With r2SCAN and r2SCAN+rVV10, we obtain for B8 MgTe a static dielectric constant κ of 17.6. Measurements on MgTe (β, wurtzite, P63mc) find a static permittivity of 6.1.

With r2SCANh, we obtain for γ-CuI a static dielectric constant κ of 6.6. In experiments on it, the static permittivity is 6.5 (experimental value quoted from Hanson et al.).

With r2SCAN+U and HSE06, we obtain for ScWO₄ in Cmmm a static dielectric constant κ of 36.8.

With r2SCAN+U and HSE06, we obtain for InGeWO₆ in P4₂nm a static dielectric constant κ of 22.1.

With r²SCAN, we obtain for La₄Se₃O₄ in Amm2 (remark: doubtful: the k-mesh, or the interpolation on it, may be too coarse) a static dielectric constant κ of 26.8.

With PBEsol, we obtain for AlBN₂ in P3m1 (+1.5% biaxial strain in the (0001) plane) a static dielectric constant κ of 11.0.

With r²SCAN, we obtain for Ba₂HgO₂Cl₂ in C2/m (on the lattice of Sr2HgO2Cl2) a static dielectric constant κ of 8.1.

With r2SCAN and HSE06, we obtain for Bi₂Cu(SeO₃)₄ in P2₁/c a static dielectric constant κ of 16.0.

Calculations on irarsite (IrAsS) in P2₁3 with r²SCAN yield a static dielectric constant κ of 16.9.

With r2SCAN and HSE06, we obtain for Na2CoS2 in Ibam a static dielectric constant κ of 9.3.

With PBEsol, we obtain for CdSc2SnO6 in R3 a static dielectric constant κ of 16.5.

With r2SCAN and HSE06, we obtain for Al₃Sn(BO₃)₄ in R32 a static dielectric constant κ of 14.7.

Calculations on RbNaZnS₂ in C2/c (+3.6% shear strain between [010] and [100]) with PBEsol yield a static dielectric constant κ of 10.4.

Calculations on BaGaInS₄ in P4/nbm (on the lattice of SrGaInS4) with r²SCAN yield a static dielectric constant κ of 9.1.

With r2SCAN+rVV10 and HSE06, we obtain for C₄H₁₀Cl₂FeN₂ in C2/c a static dielectric constant κ of 4.0.

With r²SCAN, we obtain for Li2BeF4 in R-3 a static dielectric constant κ of 4.0.

Calculations on Cd₂HfSnO₆ in R3 (+3% biaxial strain in the (0001) plane, other dimensions held) with PBEsol yield a static dielectric constant κ of 26.5.

Calculations on CuTaF₆ in R-3 with r²SCAN yield a static dielectric constant κ of 8.1.

Calculations on SiO₂ in Ibam (-2.4% uniaxial strain along [100]) with r²SCAN yield a static dielectric constant κ of 4.5. Measurements on unstrained SiO2 (phase not stated) find a static permittivity of 4 (298 K).

With r2SCAN and r2SCAN+rVV10, we obtain for Ca₂ZnSbP in P2₁/m a static dielectric constant κ of 16.3.

With r²SCAN, we obtain for Y₂CN₂O₂ in P6₃/mmc (+2.25% uniaxial strain along [0001], other dimensions held) a static dielectric constant κ of 11.9.

Calculations on CdS in R3m with r2SCAN and r2SCAN+rVV10 yield a static dielectric constant κ of 8.8. In the lab, CdS (wurtzite, P63mc) shows a static permittivity of 8.7 (298 K, clamped).

Calculations on tetragonal YNbO₄ in I4₁/a with r²SCAN yield a static dielectric constant κ of 18.6.

Calculations on Gd₂Hf₂O₇ in Fd-3m with r2SCAN, with HSE06's ε∞ yield a static dielectric constant κ of 34.8.